TaN(10-10) [P-62m] grown on orthorhombic BaSi2O5(100); r2SCAN+rVV10; shortest distance across: 2.07 Å; interface dipole: 3.78 eV
hexagonal CaNi2Si (space group #194); r2SCAN meta-GGA; phonon energy below which half of the resistivity at 77 K lies: 17 meV
monoclinic Na5EuNbP4 (space group #9); r2SCAN shifted to the HSE06 gap; theoretical onset above band gap: 0.17 eV; onset of direct absorption at 10 per μm: 1.71 eV; direct absorption at 589 nm: 8.4 per μm; efficiency of an ideal solar cell 0.5 μm thick by direct absorption: 27.5 %
PbI2 on Sb2Te3; r2SCAN+rVV10; binding energy: 10.72 meV/Å²; spacing: 3.734 Å
monoclinic Bi2Te2S (space group #12); rVV10; volume: 32.8 Å³/atom [experiment: Bi2Te2S (R-3m): volume 32.29 Å³/atom (diffraction)]
tetragonal Nb2Co4AlGa (space group #123), P4/mmm atomic arrangement with 33% mixed pairs; DFT (PBEsol); density of states within about 0.4 eV of the Fermi level: 0.791 states/eV per atom; energy relative to the P4/mmm order with 100% unlike pairs: 75.85 meV/atom
amorphous Sn61Zn20Hf19 oxide; r2SCAN+rVV10 (remark: a learned potential made the glass); mean Born charge (Hf): 4.89 e; mean Born charge (O): -2.16 e; mean Born charge (Sn): 4.10 e; mean Born charge (Zn): 2.27 e
monoclinic YAg2GeSe4 (space group #8); r2SCAN meta-GGA; wavelength (dip in reflectance): 730 nm; reflectance (dip in reflectance): 20 %
cubic Ta6AlSn (space group #200); r2SCAN meta-GGA; mean Bader charge (Ta): 0.13 e; mean Bader charge (Al): 0.22 e; mean Bader charge (Sn): -0.99 e
trigonal Nb2Ru(10-10) surface (space group #164), 11.7 Å thin film; AM05; work function: 3.45 eV
ThPu2C2 (space group R-3m); r2SCAN meta-GGA; plasma frequency: 1.29 eV; rms Fermi velocity: 0.94 ×10⁵ m/s; resistivity times mean free path: 31.9 ×10⁻¹⁶ Ω m²; lowest plasma frequency: 0.26 eV; highest plasma frequency: 1.57 eV; resistivity times mean free path along best axis: 21.8 ×10⁻¹⁶ Ω m²
orthorhombic Zr3Zn (space group #47); HISS; lowest optical phonon at the zone centre (negative if imaginary): 112.9 cm⁻¹